compound	symmetry	system	method	remark	result	experiment
Rh2BaGe2	I4/mmm	-	BEEF-vdW	-	energy of formation -0.74 eV/atom	-
AuPS4	P-1	electrons in the conduction band	r²SCAN + SOC	The undoped crystal's own electrons and holes change the coefficient by 10 μV/K or more up to 10¹⁸ per cm³ at 900 K, and the second set's often at heavier doping and lower temperature too. Those values hang on the gap, and on giving electrons and holes the same relaxation time. r2SCAN usually makes a gap too narrow. HSE06 gives these bands a gap of 1.90 eV	Seebeck coefficient at 900 K (doping 1e+18 per cm³) -673 μV/K; Seebeck coefficient at 900 K (doping 1e+19 per cm³) -511 μV/K; Seebeck coefficient at 900 K (doping 1e+20 per cm³) -316 μV/K; Seebeck coefficient at 900 K (doping 1e+21 per cm³) -139 μV/K	-
MoCr3Se8	Pm	-	r²SCAN+rVV10	-	bulk modulus 40 GPa	-
wurtzite-derived MoZn3N4	-	-	DFT (r2SCAN)	-	volume 12.1 Å³/atom	volume 12.33 Å³/atom (295 K, diffraction)
TaSc3H8	I4/mmm	-	DFT (r2SCAN)	-	net moment 0.00 μB/atom	-
ordered W0.5Mo0.5Te0.5SeS0.5	P3m1	-	r²SCAN+rVV10	-	reflectance (450 nm) 45 %; reflectance (550 nm) 43 %; reflectance (633 nm) 41 %; reflectance (650 nm) 40 %	-
Hg2Mg2OF6	Fd-3m	-	hybrid DFT (HSE06)	-	calculated least direct gap 2.93 eV; calculated band gap with spin-orbit coupling 2.67 eV; calculated least direct gap with spin-orbit coupling 2.67 eV	-
FeV2Se4	Cm	-	DFT (r2SCAN)	-	electrons per atom (filled shells, Fe 3d) 6.3; band centre from the valence band top (filled shells, Fe 3d) -3.75 eV; electrons per atom (filled shells, V 3d) 3.8; band centre from the valence band top (filled shells, V 3d) -1.76 eV; electrons per atom (filled shells, Se 4p) 4.7; band centre from the valence band top (filled shells, Se 4p) -3.34 eV	-
ZnRh2Ru	P4/mmm	-	DFT (r2SCAN)	-	field gradient Vzz (Zn) -1.47 ×10²¹ V/m²; field gradient's asymmetry (Zn) 0.00; quadrupole coupling size (Zn) 4.34 MHz; highest NQR line (Zn) 1.30 MHz	-
Mn2ZrMgGe2	P4mm	-	r²SCAN + SOC	-	orbital moments (spins along c, Zr) 0.001 μB	-
PtSeTe	P-3m1	sheet, 1 layer	PET-OMat-S (machine-learned potential)	doubtful: it includes the strain energy of another functional's geometry	energy of formation -0.37 eV/atom	-
Zr6BeK3Cl15	C2/c	-	r²SCAN+rVV10	-	electrons per atom (filled shells, K 3p) 6.0; band centre from the valence band top (filled shells, K 3p) -14.97 eV; electrons per atom (filled shells, Zr 4d) 2.7; band centre from the valence band top (filled shells, Zr 4d) -2.62 eV; electrons per atom (filled shells, Cl 3p) 5.5; band centre from the valence band top (filled shells, Cl 3p) -4.89 eV	-
CrVB2	Amm2	point defect v_V^×, 28-atom supercell, referenced to the pure elements	DFT (PBEsol)	-	defect formation energy 3.81 eV	-
Mg2Gd2O5	Pnma	-	DFT (r2SCAN)	-	calculated band gap 4.37 eV	-
Ga2Pt9V	P4/mmm	-	DFT (r2SCAN)	-	energy of formation -0.50 eV/atom	-
TiCrC2	P63/mmc	(10-12) surface	DFT (r2SCAN)	-	surface energy 2.38 J/m2	-
rhombohedral WS2	-	-	rev-vdW-DF2	-	energy of formation -0.97 eV/atom	WS2 (P63/mmc): formation enthalpy -259.4 kJ/mol (thermochemical tables)
AlSrSiH	-	(11-20)-cut slab, thickness of about 8 Å, with substitution of the outermost H by Cl	HISS	-	electron affinity 3.48 eV	-
AgBe2GaTe4	I-42m	-	HSE06+D3	-	volume 25.0 Å³/atom	-
NbZr3C4	R-3m	-	Meep, on r²SCAN	-	wire-grid extinction ratio at 365 nm 29.0 dB; wire-grid transmittance at 365 nm 65 %	-
SnTi3	Pm-3m	-	DFT (r2SCAN)	-	plasma frequency 3.52 eV; rms Fermi velocity 3.29 ×10⁵ m/s; resistivity times mean free path 13.8 ×10⁻¹⁶ Ω m²; spin polarisation of current -35 %	-
Sn4MgSe5	R-3m	-	PET-OMat-S (machine-learned potential)	-	energy of formation -0.57 eV/atom	-
Al14Cu3S24	Cm	-	DFT (r2SCAN)	-	elastic constant (C44) 40.4 GPa; elastic constant (C55) 35.8 GPa; elastic constant (C66) 47.3 GPa; elastic constant (C15) 11.6 GPa; elastic constant (C25) -11.2 GPa; elastic constant (C35) -8.3 GPa	-
SnGe8Si3	P3m1	-	hybrid DFT (HSE06)	-	calculated smallest direct gap 0.176 eV; shear modulus (Hill average) 54.39 GPa; Young's modulus (Hill average) 131.1 GPa; elastic constant C11 153.3 GPa; elastic constant C12 39.33 GPa; elastic constant C13 25.56 GPa	-